DFT results

## hexagonal Mg1 Na2 Sn1 in P6<sub>3</sub>/mmc, -1% uniaxial strain along [0001]
MACE-MPA-0+D3(BJ) (machine-learned potential) results
lowest Γ-point phonon frequency excluding acoustic modes (imaginary reported as negative): 54.05 1/cm

## monoclinic Bi1 O3 Sb1 in C2
r²SCAN+rVV10 results
E<sub>form</sub>: -1.39 eV atom⁻¹

## trigonal Cu1 S2 Sc1 in P3m1
r2SCAN results
smallest direct gap of the r2SCAN band structure underlying the model: 1.74 eV
lab value: smallest direct gap 2.3 eV (optical absorption)

## monoclinic Br5 Mn1 Ti1 in Cm
r²SCAN+U+rVV10 results
remark: the magnetic order is undecided
net magnetization: 0.86 μ_B/atom

## orthorhombic C1 N1 Nb1 Ti1 in Pmm2
PBEsol results
lowest Γ-point phonon frequency excluding acoustic modes (imaginary reported as negative): 134.5 1/cm

## orthorhombic ordered In<sub>0.25</sub>Ga<sub>0.75</sub>N in Pmn2<sub>1</sub>
r2SCAN results
high-frequency dielectric constant ε<sub>∞</sub> (r2SCAN): 5.91

## WTiN in R3m, on the lattice of WMoN
PBEsol results
electron-phonon resistivity at 300 K: 41.0 μΩ-cm

## monoclinic Ni3 O8 Pb2 in C2/m
r²SCAN+U results
density: 6.97 g/cc
ΔE vs. competing phases: 157 meV per atom

## rhombohedral F1 Se1 Tl3 in R-3
vdW-DF-cx results
density: 8.27 g/cc
ΔE vs. competing phases: 87 meV per atom

## CoF4 in Cmce
r²SCAN+U results
average volume per atom: 12.2 Å^3/atom

## monoclinic In1 Lu2 O6 Rb3 in C2/m
HSE06 results
computed direct gap E<sub>g</sub>^dir: 4.54 eV
density: 7.02 g/cc
ΔE vs. competing phases: 18 meV per atom

## NaYTiO4 in Pnma
r2SCAN results
density: 4.58 g/cc
ΔE vs. competing phases: 51 meV per atom
cohesive energy per atom: 6.26 eV atom⁻¹

## rhombohedral La1 O3 Ti1 in R-3c, double counting: following, kelvin: 600
PBEsol+DMFT at 600 K, paramagnetic results
band gap of the paramagnetic state from DMFT: 0.0 eV
ratio of the DMFT effective mass to the band mass: 2.7
DMFT Sommerfeld coefficient per mole of formula units: 19.8 mJ/(mol K²)
largest PM-state long-lived site magnetic moment along one axis calculated with DMFT: 0.6 Bohr magnetons
largest DMFT instantaneous local moment m<sub>inst</sub> along the spin quantisation axis: 1.34 Bohr magnetons
lab value: La1 O3 Ti1 (orthorhombic perovskite, Pbnm, Pnma): band gap 0.2 eV

## 1T-ZrS<sub>2</sub> in P-3m1
PBE results
net magnetization: 0.00 μ_B/atom

## hcp Re, -1.2% biaxial strain in the (0001) plane
PBEsol results
remark: doubtful
mean Fermi speed: 5.587 10⁵ m/s

## cubic ordered Mg<sub>2</sub>Si<sub>0.75</sub>Ge<sub>0.25</sub> in Pm-3m
PET-OMAD-S (machine-learned potential) results
polycrystalline shear wave velocity: 4.170 km/s
θ<sub>D</sub> from elastic constants: 495.1 K

## rhombohedral Cl9 Mn1 Ni2 Tl3 in R3m
r²SCAN+U+rVV10 results
average volume per atom: 23.8 Å^3/atom

## omega-Ti, -0.5% biaxial strain in the (0001) plane
MEAM (force field) results
strain-induced change in total energy: 0.671 meV per atom
average in-plane normal stress (+ tensile, − compressive): -1.222 GPa

## hexagonal Be2 N2 Zn1 in P6<sub>3</sub>mc
HSE06 results
computed direct gap E<sub>g</sub>^dir: 3.67 eV

## orthorhombic Cd2 Hg1 S3 in Imm2
HSE06@PBE results
computed band gap: 1.45 eV

## tetragonal Co1 Mn1 P2 Th1 in I4/mmm
r2SCAN results
density: 8.47 g/cc
ΔE vs. competing phases: 121 meV per atom
cohesive energy per atom: 5.09 eV atom⁻¹
Fermi-level density of states: 0.25 per eV per atom

## LiCaIr in F-43m
r2SCAN results
density: 6.13 g/cc
cohesive energy per atom: 3.49 eV atom⁻¹

## Ba3FeTe4Br in I4/mcm
PBE results
highest magnetic moment on any atom: 3.33 Bohr magnetons
μ_0M_s: 0.00 T
energy of the lowest non-ferromagnetic order relative to the ferromagnetic state: -55 meV per magnetic atom

## Na3Ca2Ti3O8 in R-3m
r2SCAN results
average volume per atom: 11.6 Å^3/atom